First-principles data

Ca₂HgBr₆ (#12), sheet, 4L by HSE06+D3(BJ) -> calculated direct band gap 3.145 eV
Cu2CdGeTe4 (I-42m), at 2 GPa by r2SCAN0 (remark: doubtful) -> calculated direct band gap 1.560 eV
ordered In₀.₂Al₀.₈N (#44) by LDA -> calculated direct band gap 2.390 eV; vs experiment: In0.2Al0.8N (alloy, P63mc): band gap = 4.24 eV (film, along c, 300 K, spectroscopic ellipsometry)
CsAgSnCl₆ (#149), [112̄0], [11̄00] shear strain component = +2.25% by evGW0@r2SCAN -> calculated direct band gap 4.986 eV
ordered YSc₀.₅Ga₀.₅N₂ (#25), keeping the Y₂ScInN₄ lattice by HSEsol -> calculated direct band gap 1.605 eV
GaAl₂As₃ (#119), P = 2 GPa by HSE06 -> calculated direct band gap 2.204 eV
KHCl2 (R-3m) by HSE06 -> calculated direct band gap 6.607 eV
TiTeSe₄ (#12) by HSE06+D3(BJ) -> calculated direct band gap 0.280 eV
Ag₂VPO₆ (#12), P = 4 GPa by DD-RSH-CAM+SOC -> calculated direct band gap 4.589 eV
SiS (#36), uniaxially strained by +0.75% along [100] by HSE06+D3(BJ) (remark: doubtful: the cells may differ in a second way, such as a distortion that only some of them made, so their differences needn't come from the stated change) -> calculated direct band gap 0.781 eV
cubic SrTiO₃ (#221), (111) plane strained biaxially by +1.2% by PBEsol -> calculated direct band gap 2.064 eV; vs experiment: unstrained SrTiO3 (cubic perovskite, Pm-3m): smallest direct gap = 3.75 eV
ordered Ag₂Cd₀.₅Hg₀.₅SnS₂Se₂ (#1), P = 3 GPa by HSE12s -> calculated direct band gap 1.052 eV
Sr3BeN2O (P4/mmm) by HSE06 -> calculated direct band gap 2.118 eV, harmonic average of the effective mass of holes over crystal directions 0.710 mₑ, arithmetic mean of the Voigt and Reuss shear moduli 35.20 GPa, aggregate Young's modulus Y (VRH) 92.25 GPa, c11 151.8 GPa, c12 38.05 GPa
Sc₂InN₃ (#139), (001) plane strained biaxially by +0.75% by HLE17 -> calculated direct band gap 0.984 eV
Sr2GeO4 (I4/mmm), +1.5% biaxial strain in the (001) plane by r²SCAN -> calculated direct band gap 3.769 eV
ordered Al₂Se₂Te₀.₅S₀.₅ (#25), +3% biaxial (100) strain at constant perpendicular cell length by M05-2X -> calculated direct band gap 5.502 eV
LiCa₂NSe (#123) by HSE06 -> calculated direct band gap 1.872 eV
Pb₃Sn₂S₄Se(1 1 0) surface (#107), film thickness 11.7 Å by PBEsol -> calculated direct band gap 0.643 eV
C₂₂H₁₈O₂ (#2), P = 4 GPa by LDA -> calculated direct band gap 1.789 eV
MgZrCoIn (#216) by HSE06 -> calculated direct band gap 1.549 eV, harmonic average of the effective mass of holes over crystal directions 0.889 mₑ
Sc₂H₂O₂SeS (#6) by DD-RSH-CAM -> calculated direct band gap 3.713 eV
MgCd₂SeTe₂ (#8) by evGW0@PBEsol -> calculated direct band gap 1.907 eV
CrSi₂ (#70) by TASK -> calculated direct band gap 0.740 eV; vs experiment: CrSi2 (P6222): smallest direct gap = 0.67 eV (optical absorption)
FrInO₂ (#122) by HSE06 -> calculated direct band gap 3.140 eV